Calculated properties

According to r2SCAN meta-GGA, MoCoB (Pnma) has a pressure coefficient of the highest-frequency mode of 3.1 cm-1/GPa, a mode Grüneisen parameter of the highest-frequency phonon of 1.70, a minimum mode Grüneisen parameter for frequencies at or above 50 cm-1 of 1.49 and a K0 of 328 GPa.

At the r2SCAN meta-GGA level, rhombohedral silver bismuth sulfide (R3̄m) shows a pressure coefficient of the highest-frequency mode of 4.6 cm-1/GPa, a mode Grüneisen parameter of the highest-frequency phonon of 1.21, a minimum mode Grüneisen parameter for frequencies at or above 50 cm-1 of 1.13 and a K0 of 67 GPa.

According to r2SCAN meta-GGA, monoclinic strontium selenite (P2₁/m) has a pressure coefficient of the highest-frequency mode of 4.9 cm-1/GPa, a mode Grüneisen parameter of the highest-frequency phonon of 0.34, a minimum mode Grüneisen parameter for frequencies at or above 50 cm-1 of 0.01 and a K0 of 55 GPa.

According to r2SCAN meta-GGA, hexagonal MnNiP (P6̄2m) has a pressure coefficient of the highest-frequency mode of 4.2 cm-1/GPa, a mode Grüneisen parameter of the highest-frequency phonon of 1.58, a minimum mode Grüneisen parameter for frequencies at or above 50 cm-1 of 1.2 and a K0 of 141 GPa.

According to r2SCAN+U, tetragonal GeMoO₄ (I4₁md) has a pressure coefficient of the highest-frequency mode of 5.3 cm-1/GPa, a mode Grüneisen parameter of the highest-frequency phonon of 1.62, a minimum mode Grüneisen parameter for frequencies at or above 50 cm-1 of -3.6 and a K0 of 244 GPa.

According to r2SCAN meta-GGA, tetragonal TmPd₂Si₂ (I4/mmm) has a pressure coefficient of the highest-frequency mode of 7.7 cm-1/GPa, a mode Grüneisen parameter of the highest-frequency phonon of 2.34, a minimum mode Grüneisen parameter for frequencies at or above 50 cm-1 of 1.5 and a K0 of 143 GPa.

At the r2SCAN meta-GGA level, orthorhombic BiScO₄ (Cmmm) shows a pressure coefficient of the highest-frequency mode of 6.6 cm-1/GPa, a mode Grüneisen parameter of the highest-frequency phonon of 1.55, a minimum mode Grüneisen parameter for frequencies at or above 50 cm-1 of -7.0 and a K0 of 162 GPa.

According to r2SCAN meta-GGA, orthorhombic molybdenum borocarbide (Cmcm) has a pressure coefficient of the highest-frequency mode of 3.0 cm-1/GPa, a mode Grüneisen parameter of the highest-frequency phonon of 1.31, a minimum mode Grüneisen parameter for frequencies at or above 50 cm-1 of 0.7 and a K0 of 332 GPa.

At the r2SCAN meta-GGA level, cubic ordered W₀.₅Mo₀.₅ (Fd3̄m) shows a pressure coefficient of the highest-frequency mode of 1.4 cm-1/GPa, a mode Grüneisen parameter of the highest-frequency phonon of 1.89, a minimum mode Grüneisen parameter for frequencies at or above 50 cm-1 of 1.69 and a K0 of 295 GPa.

According to r2SCAN+rVV10, rhombohedral Pt₂Te₃ (R3̄m) has a pressure coefficient of the highest-frequency mode of 2.3 cm-1/GPa, a mode Grüneisen parameter of the highest-frequency phonon of 0.67, a minimum mode Grüneisen parameter for frequencies at or above 50 cm-1 of 0.1 and a K0 of 52 GPa.

According to r2SCAN meta-GGA, B2 nickel monoaluminide has a pressure coefficient of the highest-frequency mode of 3.4 cm-1/GPa, a mode Grüneisen parameter of the highest-frequency phonon of 1.93, a minimum mode Grüneisen parameter for frequencies at or above 50 cm-1 of 1.93 and a K0 of 177 GPa. Experimentally, it has a bulk modulus of 158 GPa.

According to r2SCAN+U+rVV10, triclinic FeSb₂F₈ (P1̄) has a pressure coefficient of the highest-frequency mode of 4.9 cm-1/GPa, a mode Grüneisen parameter of the highest-frequency phonon of 0.28 and a K0 of 31 GPa.

At the r2SCAN+U level, rhombohedral Ag₂NiO₂ (R3̄m) (remark: In frozen waves, with the same functional and other k-points, the mode nearest to the one at 239 cm⁻¹ lies at 228, so that frequency is doubtful) shows a pressure coefficient of the highest-frequency mode of 4.5 cm-1/GPa, a mode Grüneisen parameter of the highest-frequency phonon of 1.58, a minimum mode Grüneisen parameter for frequencies at or above 50 cm-1 of 1.4 and a K0 of 149 GPa.

According to r2SCAN+rVV10, cubic Ba₃BiO (Pm3̄m) has a pressure coefficient of the highest-frequency mode of 11.6 cm-1/GPa, a mode Grüneisen parameter of the highest-frequency phonon of 2.29, a minimum mode Grüneisen parameter for frequencies at or above 50 cm-1 of 0.8 and a K0 of 43 GPa.

According to r2SCAN+rVV10, tetragonal ordered Cd₀.₅Zn₀.₅Te (P4̄m2) has a pressure coefficient of the highest-frequency mode of 5.2 cm-1/GPa, a mode Grüneisen parameter of the highest-frequency phonon of 1.42, a minimum mode Grüneisen parameter for frequencies at or above 50 cm-1 of 1.4 and a K0 of 47 GPa.

At the r2SCAN meta-GGA level, orthorhombic Ca₃AlAs₃ (Pnma) shows a pressure coefficient of the highest-frequency mode of 5.1 cm-1/GPa, a mode Grüneisen parameter of the highest-frequency phonon of 0.71, a minimum mode Grüneisen parameter for frequencies at or above 50 cm-1 of 0.3 and a K0 of 49 GPa.

At the r2SCAN meta-GGA level, hexagonal Zr₂N₂Se (P6₃/mmc) shows a pressure coefficient of the highest-frequency mode of 2.1 cm-1/GPa, a mode Grüneisen parameter of the highest-frequency phonon of 0.52, a minimum mode Grüneisen parameter for frequencies at or above 50 cm-1 of 0.52 and a K0 of 160 GPa.

According to r2SCAN+U, orthorhombic Mg₂NiO₃ (Immm) has a pressure coefficient of the highest-frequency mode of 3.6 cm-1/GPa, a mode Grüneisen parameter of the highest-frequency phonon of 1.26, a minimum mode Grüneisen parameter for frequencies at or above 50 cm-1 of 0.99 and a K0 of 181 GPa.

At the r2SCAN meta-GGA level, orthorhombic Zn₂TaN₃ (Cmc2₁) shows a pressure coefficient of the highest-frequency mode of 2.8 cm-1/GPa, a mode Grüneisen parameter of the highest-frequency phonon of 0.52, a minimum mode Grüneisen parameter for frequencies at or above 50 cm-1 of -0.7 and a K0 of 157 GPa.

According to r2SCAN meta-GGA, n = 3 Ruddlesden–Popper Sr₄Ti₃O₁₀ has a pressure coefficient of the highest-frequency mode of 6.6 cm-1/GPa, a mode Grüneisen parameter of the highest-frequency phonon of 1.46, a minimum mode Grüneisen parameter for frequencies at or above 50 cm-1 of 0.14 and a K0 of 163 GPa.

According to r2SCAN+U, cubic Mg₆NiO₈ (Fm3̄m) has a pressure coefficient of the highest-frequency mode of 4.2 cm-1/GPa, a mode Grüneisen parameter of the highest-frequency phonon of 1.11, a minimum mode Grüneisen parameter for frequencies at or above 50 cm-1 of 0.52 and a K0 of 155 GPa.